compound & space group & system & method & remark & result & lab value \\
\hline
TlPS$_{2}$Se$_{2}$ & C2 & - & r2SCAN & doubtful & m$_{e}$* 0.34 m_0 & - \\
Bi$_{2}$Ge$_{2}$S$_{5}$ & P$\bar{3}$m1 & - & r2SCAN+rVV10 & - & ρ 5.75 g/cm3; energy above the convex hull of competing phases 84 meV per atom; E$_{coh}$ per atom 3.46 eV atom⁻¹ & - \\
SrAu$_{2}$SnSe$_{4}$ & I222 & - & r2SCAN+rVV10 and r2SCAN & - & effective e$_{33}$ along the optimum direction 0.47 C/m²; magnitude of the piezoelectric charge constant under hydrostatic pressure 0.0 pC/N; longitudinal g$_{max}$ 248 mV m/N; square of the maximum thickness-mode electromechanical coupling factor 3.7 %; max. e31,f (clamped film) 0.87 C/m²; maximum thin-film energy harvesting figure of merit 4.7 GPa & - \\
BiSe$_{2}$ (bismuth diselenide) & C2/m & - & r2SCAN + spin-orbit coupling & - & energy separation of the spin-split valence bands 0.00 meV; α (VB spin splitting) 0.00 eV Å; SOC-induced conduction-band spin splitting 0.00 meV; conduction-band spin-splitting coefficient α 0.00 eV Å & - \\
tetragonal CsPb$_{2}$Cl$_{5}$ & I4/mcm & electrons in the conduction band & HSE06 + spin-orbit coupling & - & maximum PF/τ at room temperature 6.8 ×10¹⁰ W/(m K² s); maximum PF/τ at 600 K 17 ×10¹⁰ W/(m K² s); maximum PF/τ at 900 K 22 ×10¹⁰ W/(m K² s) & - \\
Pb$_{2}$(Se$_{2}$)(SeH)$_{2}$ & P1 & - & HSE06 & - & calculated E$_{g}$ (direct) 1.41 eV; bandgap calculated with spin–orbit coupling (SOC) 1.00 eV; calculated smallest direct gap including spin–orbit coupling (SOC) 1.05 eV & - \\
Fm-3m InTe(111) on P-421c Pd4S(001) & - & - & r2SCAN+rVV10 & - & work per unit area to separate the interface into two free surfaces 2.62 J/m^2; closest atomic contact across the interface 2.59 angstrom; work function of InTe minus that of Pd$_{4}$S -0.63 eV & - \\
Sr$_{2}$Au$_{4}$In$_{3}$Bi & P$\bar{4}$m2 & - & r2SCAN & - & volume-normalised absorption cross-section of a small spherical particle in water over 400–700 nm 25 μm²/μm³; volume-normalised absorption cross-section of a small spherical particle in water over 700–1350 nm 4.7 μm²/μm³ & - \\
C$_{13}$H$_{12}$N$_{4}$O$_{3}$S & P2$_{1}$/m & - & HSE06 & - & calculated energy gap 2.5 eV & - \\
Ca$_{3}$InP$_{3}$ & Pnma & Ca vacancy, 4c site (0.27, 0.25, 0.29), most favorable growth conditions for this defect & r2SCAN with HSE06 band edges & further charges may be stable & formation energy E$_{f}$ of the defect with charge +2 for a Fermi level at the top of the valence band 2.14 eV; formation energy E$_{f}$ of the defect with charge 0 for a Fermi level at the top of the valence band 2.56 eV; formation energy E$_{f}$ of the defect with charge -1 for a Fermi level at the top of the valence band 2.72 eV; formation energy E$_{f}$ of the defect with charge -2 for a Fermi level at the top of the valence band 3.19 eV & - \\
CrVF$_{6}$ & R$\bar{3}$ & calculated at 300 K & r2SCAN+U & - & lattice contribution to the thermal conductivity along a within one grain of size 100 nm 8.2 W/m-K; lattice thermal conductivity along the b axis within a single 100 nm grain 8.2 W/m-K; lattice thermal conductivity κ$_{L}$ of an individual 100 nm crystallite along the c axis 12 W/m-K & - \\
NiAs on Ge(111) & - & - & r2SCAN & - & interfacial energy γ 0.66 J/m^2 & - \\
K$_{2}$Co$_{3}$(SO$_{4}$)$_{3}$(OH)$_{2}$·2H$_{2}$O & Cmc2$_{1}$ & - & r2SCAN+U & - & avg. Bader charge (K) 0.90 e; avg. Bader charge (Co) 1.48 e; avg. Bader charge (H) 0.62 e; avg. Bader charge (S) 4.07 e; avg. Bader charge (O) -1.38 e & - \\
SrRhBi & Pnma & - & r2SCAN+rVV10 & - & electric field gradient V$_{zz}$ at Sr 1.75 ×10²¹ V/m²; asymmetry parameter of the electric field gradient at Sr 0.16; magnitude of the Sr quadrupole coupling constant 12.9 MHz; frequency of the uppermost Sr NQR line 2.14 MHz; electric field gradient V$_{zz}$ at Rh 6.23 ×10²¹ V/m²; asymmetry parameter of the electric field gradient at Rh 0.17 & - \\
SrCo(AsO$_{4}$)(OH) & P2$_{1}$2$_{1}$2$_{1}$ & - & r2SCAN+U and HSE06 & - & effective e$_{33}$ along the optimum direction 0.08 C/m²; max. longitudinal piezo coefficient d 0.9 pC/N; maximum piezoelectric strain constant in shear 2.5 pC/N; magnitude of the piezoelectric charge constant under hydrostatic pressure 0.0 pC/N; longitudinal g$_{max}$ 11.7 mV m/N; square of the maximum thickness-mode electromechanical coupling factor 0.1 % & - \\
Zn$_{3}$Cd$_{2}$In$_{2}$S$_{8}$ & F222 & biaxially strained by -1.2% in the (001) plane & LDA & - & energy relative to the unstrained structure 1.475 meV per atom; direction-averaged in-plane stress σ$_{ip}$ (positive for tension) -0.913 GPa & - \\
ZrTaSe$_{2}$Te$_{2}$ & P$\bar{3}$m1 & under 0.5 GPa & optB86b-vdW & - & electronic density of states near the Fermi level (within about 0.2 eV) 0.488 states/eV per atom & - \\
PtS$_{2}$ monolayer in contact with Ga(010) & - & - & r2SCAN+rVV10 & - & energy per unit area to separate the interface into unrelaxed slabs 0.855 J/m^2; monolayer–substrate separation 2.29 angstrom; work function Φ of the contact 4.88 eV; change in E$_{vac}$ after adding the 2D layer 0.263 eV & - \\
monoclinic arsenic triselenide & - & - & HSE06 & - & calculated energy gap 2.0 eV & band gap = 2.1 eV (crystalline) \\
MnRhCoGa & F-43m & - & r2SCAN & - & electronic density of states near the Fermi level (within about 0.2 eV) 0.570 states/eV per atom; Fermi-surface average of v$_{F}$ 2.898 10⁵ m/s; spin polarization around the Fermi energy 4.50 %; arithmetic mean of the Voigt and Reuss shear moduli 89.11 GPa; VRH-averaged elastic modulus E 227.6 GPa; elastic modulus C$_{11}$ 243.4 GPa & - \\
Li$_{4}$Pu$_{3}$AsS$_{8}$ & R$\bar{3}$m & - & r2SCAN & - & mean atoms-in-molecules (AIM) basin volume for Li 4.0 Å³; mean atoms-in-molecules (AIM) basin volume for Pu 19.9 Å³; mean atoms-in-molecules (AIM) basin volume for As 16.2 Å³; mean atoms-in-molecules (AIM) basin volume for S 29.8 Å³ & - \\
CaAg10Al2 & Fmmm & - & r2SCAN & - & bulk modulus 90 GPa & - \\
ordered Al$_{0.75}$Ga$_{0.25}$O & C2 & biaxially strained by -1% in the (001) plane & LDA & doubtful & hole eff. mass (directional harmonic avg.) 1.100 m_0 & - \\
Ga$_{3}$PAs$_{2}$ & I$\bar{4}$m2 & - & PBEsol & - & lowest ω$_{opt}$(Γ) (< 0 if imaginary) 71.95 cm-1; lattice thermal conductivity (κ$_{xx}$ + κ$_{yy}$ + κ$_{zz}$)/3 at room temperature 30.67 W/m-K; lattice thermal conductivity perpendicular to the c axis at room temperature 33.39 W/m-K; isotopically pure lattice thermal conductivity κ$_{pure}$ at room temperature, averaged over x, y and z 31.25 W/m-K & - \\
ordered Rb$_{2}$Ge$_{0.5}$Si$_{0.5}$Se$_{3}$ & Cm & - & r2SCAN+rVV10 & - & mean atoms-in-molecules (AIM) basin volume for Rb 29.6 Å³; mean atoms-in-molecules (AIM) basin volume for Ge 16.0 Å³; mean atoms-in-molecules (AIM) basin volume for Si 8.7 Å³; mean atoms-in-molecules (AIM) basin volume for Se 42.4 Å³ & - \\
Ti$_{3}$W & P2$_{1}$/m & - & r2SCAN & - & d$_{NN}$(W–W) 2.67 angstrom; minimum titanium–tungsten bond distance d$_{min}$ 2.71 angstrom & - \\
Ca2Fe3O8 & P-1 & neutral O vacancy, site 2i at 0.39 0.17 0.22, O-rich & r2SCAN+U & - & ΔM$_{tot}$ 0.0 μB & - \\
Hf$_{2}$ZnGa & P4/mmm & - & r2SCAN & - & imaginary part of the interband dielectric function at 0.5 eV 60; imaginary part of the interband dielectric function at 0.75 eV 36; imaginary part of the interband dielectric function at 1 eV 39; imaginary part of the interband dielectric function at 1.25 eV 25; imaginary part of the interband dielectric function at 1.5 eV 18; imaginary part of the interband dielectric function at 2 eV 19 & - \\
Mg$_{2}$GaSi & P2$_{1}$/m & - & r2SCAN & - & worst-axis ρ$_{0λ}$ 28.5 ×10⁻¹⁶ Ω m² & - \\
ordered HgSe$_{0.2}$S$_{0.8}$ & P3m1 & - & r2SCAN + spin-orbit coupling & The undoped crystal's own electrons and holes change the coefficient by 10 μV/K or more up to 10¹⁹ per cm³ at 300 K, up to 10²⁰ at 600 K and up to 10²⁰ at 900 K, and the second set's often at heavier doping and lower temperature too. Those values, of which some even have their sign reversed, hang on the gap, and on giving electrons and holes the same relaxation time. r2SCAN can close a real gap & conductivity-to-relaxation-time ratio (undoped, a direction, 300 K) 0.88 ×10¹⁸ per Ω m s; conductivity-to-relaxation-time ratio (undoped, a direction, 600 K) 2.4 ×10¹⁸ per Ω m s; conductivity-to-relaxation-time ratio (undoped, a direction, 900 K) 4.1 ×10¹⁸ per Ω m s & - \\
spinel MgRh$_{2}$O$_{4}$ & - & - & r2SCAN & - & V/N 11 Å³ per atom & volume = 11.08 Å³/atom (diffraction) \\
MnO2 & P42/m & at 300 K & r2SCAN+U & - & phonon frequency below which 50% of the heat is carried 100 cm-1; phonon frequency below which 90% of the heat is carried 269 cm-1 & - \\